{"compound": "Co-Ir-Al compound Co5IrAl6", "space_group": "Cmmm, #65", "method": "DFT-r2SCAN", "enthalpy of formation [eV per atom]": -0.62}
{"compound": "Ta2RhNiCu2Al2", "space_group": "P-4m2, #115", "method": "DFT-r2SCAN", "volume per atom [Å³/atom]": 13.9}
{"compound": "La21Mn8C12Bi7", "space_group": "Fm-3m", "method": "DFT-r2SCAN", "calculated electronic band gap Eg with SOC included [eV]": 0.00}
{"compound": "KLi2SbCl6", "space_group": "R-3", "method": "r2SCAN+rVV10", "average atomic basin volume of potassium from Bader analysis [Å^3]": 21.5, "average atomic basin volume of lithium from Bader analysis [Å^3]": 3.7, "average atomic basin volume of antimony from Bader analysis [Å^3]": 18.3, "average atomic basin volume of chlorine from Bader analysis [Å^3]": 32.4}
{"compound": "CsNO2 (cesium nitrite)", "space_group": "P3121, #152", "system": "Ba substitutional on Cs (BaCs)", "method": "r2SCAN with HSE06 band edges", "remark": "further charges may be stable", "zero-phonon transition energy for hole capture by the q = 0 defect [eV]": 2.18, "relaxation energy E_rel (hole capture, initial charge 0) [eV]": 1.22, "mean phonon energy of the q → q + 1 hole-capture transition with q = 0 [meV]": 98, "Eem (radiative h⁺ capture, initial charge 0) [eV]": 0.97, "spectral width of the emission at room temperature (h⁺ capture, initial q = 0) [eV]": 0.83}
{"compound": "n = 2 Ruddlesden–Popper Sr3Ti2O7", "system": "-1.5% (110) biaxial strain", "method": "DFT-r2SCAN", "lattice constant a [Å]": 3.898, "lattice parameter c [Å]": 20.08, "mass density [g/cm^3]": 5.125, "average distance from each atom to its closest neighbor [Å]": 2.093, "distance from strontium to the closest atom in its first coordination shell [Å]": 2.435, "distance from strontium to the furthest atom in its first coordination sphere [Å]": 2.797, "observed": "unstrained Sr3Ti2O7 (Ruddlesden-Popper n=2, I4/mmm): a = 3.899, c = 20.308 Å"}
{"compound": "MgZnO (18.75% Mg)/ZnO heterojunction on Al0.25Ga0.75N(0001)", "method": "HSE06 + SOC", "remark": "this method failed a lab check: barrier for holes", "valence band offset (Mg0.1875Zn0.8125O relative to ZnO) [eV]": -0.142}
{"compound": "chromium tungsten oxide CrW3O12", "space_group": "P1, #1", "system": "hole carriers", "method": "r2SCAN + SOC", "maximum power factor divided by relaxation time at room temperature [×10¹⁰ W/(m K² s)]": 20, "maximum power factor divided by relaxation time at 600 K [×10¹⁰ W/(m K² s)]": 42, "maximum power factor divided by relaxation time at 900 K [×10¹⁰ W/(m K² s)]": 49}
{"compound": "lanthanum arsenide La4As3", "space_group": "I-43d, #220", "method": "derived from r2SCAN and from the RPA on formation and cohesion (on r2SCAN's orbitals)", "shift in formation energy E_f on going from DFT to RPA [eV per atom]": 0.14}
{"compound": "Be2GeSiAs4", "space_group": "I-4, #82", "system": "Li substitutional on Be (LiBe), multiplicity 2, Wyckoff letter c, fractional position 0, 0.5, 0.25", "method": "DFT-HSE06", "E(0/-) - E_VBM [eV]": 0.04, "E_CBM - E(0/-) [eV]": 1.21}
{"compound": "lanthanum chromium telluride LaCrTe3", "space_group": "Pnma, #62", "method": "r2SCAN+rVV10", "shear elastic modulus [GPa]": 34.0, "modulus of elasticity [GPa]": 85.9, "negative ratio of transverse to axial strain": 0.26, "mass density [g/cm^3]": 6.82, "bulk modulus [GPa]": 60.6, "universal anisotropic index": 0.33}
{"compound": "beta-NaC2N3", "method": "DFT-r2SCAN", "volume per atom [Å³/atom]": 13.5, "observed": "NaC2N3 (P21/c): volume = 12.49 Å³/atom (295 K, diffraction)"}